{"formula": "La2Tc2O9", "sg": "P-1", "xc": "r²SCAN", "computed least direct gap [eV]": 0.33}
{"formula": "aluminum arsenide (AlAs)", "xc": "HSE06", "computed least direct gap [eV]": 2.87, "computed band gap with spin-orbit coupling [eV]": 2.00, "expt.": "smallest direct gap 3.02 eV (zincblende, 300 K, earlier measurement quoted from literature), band gap 2.13 eV (zincblende, 300 K, indirect)"}
{"formula": "scheelite-type SrZnF4", "xc": "HSE06", "computed least direct gap [eV]": 7.61}
{"formula": "BiPuCl6", "sg": "R-3", "xc": "HSE06", "computed least direct gap [eV]": 3.51}
{"formula": "Rb6Au2I3Br", "sg": "C2/m", "xc": "r²SCAN+rVV10", "computed least direct gap [eV]": 3.69, "computed band gap with spin-orbit coupling [eV]": 3.45}
{"formula": "KYbSiS4", "sg": "P2_1", "case": "on the r2SCAN structure", "xc": "LC-ωPBE", "computed least direct gap [eV]": 6.11}
{"formula": "Cd2ZnS3", "sg": "Imm2", "xc": "HSE06", "computed least direct gap [eV]": 2.37, "computed band gap with spin-orbit coupling [eV]": 2.36}
{"formula": "C10H11NO2S", "sg": "P-1", "xc": "HSE06", "computed least direct gap [eV]": 4.57, "computed band gap with spin-orbit coupling [eV]": 4.52}